Computed values

Measurements on Ta3N5 (Cmcm) find a volume of 12.82 Å³/atom (diffraction).
Task: estimate the rVV10 result for orthorhombic Ta3N5 (Cmcm, no. 63).
Answer: volume 13.2 Å³ per atom

Task: estimate the r2SCAN result for orthorhombic LiSCN (Pnma, no. 62).
Answer: volume 15.1 Å³ per atom

Task: estimate the PET-OMat-S (machine-learned potential) result for monoclinic Cu3Pt2Ir2 (C2/m, no. 12).
Answer: volume 13.9 Å³ per atom

Task: estimate the PBEsol result for Co2Rh3Al3 (P4/mmm).
Answer: volume 12.6 Å³ per atom

Task: estimate the r2SCAN result for Pd2InSi (P21/c).
Answer: volume 16.8 Å³ per atom

Q: What does PBEsol give for LaAuAs (P3m1)?
A: The volume is 23.1 Å³ per atom.

Task: estimate the r2SCANh result for tetragonal SnLi2SiS4 (I-42m, no. 121).
Answer: volume 19.8 Å³ per atom

Q: What does r2SCAN give for tetragonal Ni2SrBa3As2O12 (P-4m2, no. 115)?
A: The volume is 11.8 Å³ per atom.

Q: What does r2SCAN give for Y2Cu5Al5 (Pmmm)?
A: The volume is 16.0 Å³ per atom.

Measurements on C18H14F4N2O2 (P-1) find a volume of 9.65 Å³/atom (100 K, diffraction).
Q: What does r2SCAN+rVV10 give for triclinic C18H14F4N2O2 (P-1, no. 2)?
A: The volume is 9.1 Å³ per atom.

Task: estimate the r2SCAN+rVV10 result for monoclinic InCuF6 (C2/m, no. 12).
Answer: volume 12.2 Å³ per atom

Task: estimate the r2SCAN+U result for tetragonal W2Fe3Sr5O15 (I4/m, no. 87).
Answer: volume 12.4 Å³ per atom

Q: What does vdW-DF-C09 give for Na2BaSiSe4 (I-42m)?
A: The volume is 27.5 Å³ per atom.

Task: estimate the r2SCAN+rVV10 result for tetragonal ZnRuTi2 (P4/mmm, no. 123).
Answer: volume 14.7 Å³ per atom

Measurements on ZnMn3O7·3H2O (R-3) find a volume of 8.52 Å³/atom (diffraction).
Task: estimate the r2SCAN+U+rVV10 result for chalcophanite (ZnMn3O7·3H2O).
Answer: volume 8.3 Å³ per atom

Task: estimate the HSE06+D3(BJ) result for rhombohedral AlInCd3S6 (R3m, no. 160).
Answer: volume 22.5 Å³ per atom

Q: What does r2SCAN give for monoclinic ThLi2S3 (C2/m, no. 12)?
A: The volume is 21.4 Å³ per atom.

Q: What does r2SCAN give for Hf2Ge (I4/mcm)?
A: The volume is 19.1 Å³ per atom.

Q: What does PBEsol give for Mg2Pb4Se5Te (P3m1)?
A: The volume is 34.2 Å³ per atom.

Task: estimate the r2SCAN result for Sn4SSe2Te (Cmmm).
Answer: volume 27.6 Å³ per atom

Q: What does r2SCAN give for triclinic FeGeSi30 (P1, no. 1)?
A: The volume is 20.0 Å³ per atom.

In experiments on Mg2BaSb2 (P-3m1), the volume is 31.92 Å³/atom (diffraction).
Q: What does PET-OMat-S+D3(BJ) (machine-learned potential) give for trigonal Mg2BaSb2 (P-3m1, no. 164)?
A: The volume is 31.7 Å³ per atom.

Task: estimate the r2SCAN result for triclinic Rh3Y5 (P-1, no. 2).
Answer: volume 24.3 Å³ per atom

Measurements on unstrained CrBaO4 (Pnma) find a volume of 15.38 Å³/atom (diffraction).
Task: estimate the PBEsol result for tetragonal CrBaO4 (I41/a, no. 88) (under uniaxial strain of -1% in the [100] direction).
Answer: volume 15.3 Å³ per atom